Calculated properties

* Na3 S6 V2 Zr1 (space group C2/m): r²SCAN heat of formation -1.53 eV per atom
* Ca2 Mn2 N3 (space group C2/m): r²SCAN V/N 13.3 A^3/atom
* LaFeGe2O7 (space group P21/c): r2SCAN+U NN Ge–O separation 1.71 angstrom, NN Fe–O separation 1.90 angstrom, NN La–O separation 2.39 angstrom
* Ca1 Hg1 Sn1 (space group P63mc), conduction electrons: r2SCAN+SOC (remark: The undoped crystal's own electrons and holes change the coefficient by 10 μV/K or more up to 10²¹ per cm³ at 300 K, up to 10²¹ at 600 K and up to 10²¹ at 900 K, and the second set's often at heavier doping and lower temperature too. Those values hang on the overlap, and on giving electrons and holes the same relaxation time. r2SCAN can close a real gap. HSE06 gives these bands no gap) maximum PF/τ at 300 K 18 ×10¹⁰ W/(m K² s), maximum PF/τ at 600 K 53 ×10¹⁰ W/(m K² s), maximum PF/τ at 900 K 84 ×10¹⁰ W/(m K² s)
* B2 O9 S2 (space group C2): r2SCAN and r2SCAN+rVV10 (remark: signs depend on the cell's orientation) electrooptic constant r63 -0.26 pm/V, electrooptic constant r52 -0.26 pm/V
* Al2 Fe5 Ga1 (space group I4/mmm): r²SCAN electronic density of states at the Fermi level N(EF) 0.70 per eV per atom
* Ba3 F2 O5 Y2 (space group I4/mmm): HSE clamped-ion dielectric permittivity ε(∞) 3.25, refractive index (RI) 1.80, birefringence δ 0.066, sub-bandgap reflectance 0.082, electronic polarizability αe 22.3 Å³ per formula unit
* Ca1 In2 O2 (space group P-3m1): r²SCAN mass density 5.15 g/cm³, energy relative to competing phases 278 meV atom⁻¹, cohesive energy 4.15 eV per atom, electronic density of states at the Fermi level N(EF) 0.24 per eV per atom
* Ga8 La3 Rh3 (space group C2/m): r²SCAN electronic density of states at the Fermi level N(EF) 0.33 per eV per atom
* Ir1 Rh4 Y5 (space group P4/mmm): r²SCAN magnitude of ms(Ir) with SOC 0.22 μ_B, net spin moment μS from a spin-orbit calculation 0.19 μB per formula unit
* Al2 Mg2 Se5 (space group P-3m1), T = 600 K: r2SCAN+rVV10 κph 2.8 W/(m K), monoisotopic lattice thermal conductivity 2.9 W/(m K), phonon thermal conductivity for a grain size of 100 nm 2.3 W/(m K), lattice contribution to the thermal diffusivity 1.6 mm²/s, volumetric specific heat at constant volume 1.75 MJ/(m³ K), anharmonic phonon linewidth as a percentage of phonon frequency (weighted by heat capacity) 4.6
* amorphous Sn-Ga-Al-Zn-O (cation ratio Sn:Ga:Al:Zn = 43:37:13:7): r2SCAN+rVV10 (remark: a learned potential made the glass; this method failed its lab check; its conductivities tend to be low) Allen–Feldman thermal conductivity κAF at T = 100 K 0.435 W/(m K), Allen–Feldman thermal conductivity κAF at T = 150 K 0.588 W/(m K), Allen–Feldman thermal conductivity κAF at T = 200 K 0.694 W/(m K), Allen–Feldman thermal conductivity κAF at T = 250 K 0.769 W/(m K), Allen–Feldman thermal conductivity κAF at T = 400 K 0.888 W/(m K), Allen–Feldman thermal conductivity κAF at T = 500 K 0.925 W/(m K)
* Cu3 Ni1 Pt12 (space group P4/mmm): r²SCAN main component Vzz of the EFG tensor at Ni 5.97 ×10²¹ V/m², η of the EFG at Ni 0.00, modulus of the nickel nuclear quadrupole coupling e²Qq/h 23.4 MHz, frequency of the uppermost Ni NQR line 11.7 MHz
* B3 Ni1 W3 (space group Cmcm): r²SCAN reflectivity (450 nm) 53 %, reflectivity (550 nm) 55 %, reflectivity (633 nm) 56 %, reflectivity (650 nm) 56 %
* anatase (TiO2), magnesium–nitrogen defect pair (Mg_Ti–N_O): r²SCAN metastable charge-state transition level (2-/3-) referenced to the VBM 1.42 eV
* Mg1 Nb2 O9 Sr3 (space group P-3m1): r²SCAN Nb 4d electron count per atom (filled states) 2.6, centre of gravity of the occupied Nb 4d states with respect to the top of the valence band -3.64 eV, O 2p electron count per atom (filled states) 5.1, centre of gravity of the occupied O 2p states with respect to the top of the valence band -2.06 eV
* Pd1 Rh2 Sn3 Y3 (space group P-62m): PBEsol+SOC temperature coefficient of resistivity at 300 K 0.35 % per K, ρ(77 K) 6.0 μΩ·cm, 8 nm wire resistivity at 300 K along the best of three axes 24 μΩ·cm, current-weighted electron mean free path at 300 K 7.8 nm, Drude relaxation time at 300 K 14 fs, electronic thermal conductivity κe at 300 K estimated using the Wiedemann-Franz law 24 W/(m K)
* Ba1 Hg2 Tl2 (space group P42/mnm): r²SCAN real permittivity ε′ at 633 nm -7.9, imaginary relative permittivity (2nk) at 633 nm 25
* C3 N3 V2 Zr4 (space group P3m1), cobalt substituting for vanadium (next to 6 N), 1/6 substitution: PET-OMat-S (machine-learned potential) ΔE_sub 2.48 eV
* monoclinic NaNiO2: B3LYP, Reuss's bound, as under hydrostatic pressure B0 114 GPa [experiment: bulk modulus = 119.6 GPa (monoclinic Jahn-Teller distorted layered, 290 K, high-pressure neutron powder diffraction)]
* Ga1 S1 (space group R-3m), conduction electrons: r2SCAN+SOC thermoelectric power (TEP) at 600 K with doping of 1e+18 per cubic centimetre -654 μV/K, thermoelectric power (TEP) at 600 K with doping of 1e+19 per cubic centimetre -456 μV/K, thermoelectric power (TEP) at 600 K with doping of 1e+20 per cubic centimetre -263 μV/K, thermoelectric power (TEP) at 600 K with doping of 1e+21 per cubic centimetre -101 μV/K
* B2 Cu1 Mn2 Rh5 (space group P4/mbm): r²SCAN Mn-3d N(EF) per eV per Mn atom 0.15, Rh-4d N(EF) per eV per Rh atom 0.53, Cu-3d N(EF) per eV per Cu atom 0.31, B-2p N(EF) per eV per B atom 0.13
* Al2 Fe1 Ni1 (space group Fm-3m): r²SCAN net magnetization 0.00 μB/atom
* Hg3 Ni6 Ta1 V2 (space group Cmmm): PBEsol+DMFT maximum long-time d-shell magnetic moment in the paramagnetic phase 0.557 μ_B, largest instantaneous d-shell magnetic moment 1.990 μ_B, ratio of the quasiparticle effective mass to the band mass 1.427
* Pna21 BiInO3(100) on I4mm BaSrTi2O6(100) [perovskite (110)]: r2SCAN+rVV10 work of separation W_sep 2.24 J m-2, smallest cross-interface atomic separation 1.94 angstrom, interface dipole potential -0.01 eV
* LaRhGe2Si (space group I4mm): r²SCAN NN Rh–Si separation 2.32 angstrom, NN Rh–Ge separation 2.46 angstrom, NN La–Si separation 3.22 angstrom
* Al2 Se4 Sr1 (space group Cccm), bromine substituting for selenium, Wyckoff 8l, x/a = 0.24, y/b = 0.92, z/c = 0: HSE charge-state transition level (+/-) referenced to the VBM 2.97 eV, charge-state transition level (+/-) under the CBM 1.13 eV
* Eu1 F6 K2 (space group Immm), T = 300 K: r²SCAN frequency below which phonons contribute 50% of κL 45 cm-1, frequency below which phonons contribute 90% of κL 146 cm-1
* B2 O6 S1 (space group P21/c): r2SCAN+rVV10 V/N 10.8 A^3/atom
* chalcopyrite GaAlN2: HSE06+D3 computed bandgap energy 4.43 eV
* H2 Hf1 Se1 (space group R3m): GGA-PBEsol (remark: doubtful) average electronic part of the relative permittivity 20.01, static refractive index n(0) averaged over directions 4.474
* Ba3 Eu1 O10 Ti4 (space group I4/mmm): rMS-RPBEl (remark: doubtful: it includes the strain energy of another functional's geometry) heat of formation -2.72 eV per atom